| composition | unit cell volume [Å³], experimental |
|---|---|
| H8C3SCl2O (P-1, Z = 2, 167 K, diffraction) | 369.1 |
| Tb3Ga5O12 (cubic garnet, Ia-3d, Z = 8, 300 K, powder XRD) | 1880 |
| Nb3Al (Pm-3n, 8 atoms per cell) | 140.4 |
| C4N5S3Cl3 (P21/m, 30 atoms per cell, 293 K, diffraction) | 520.7 |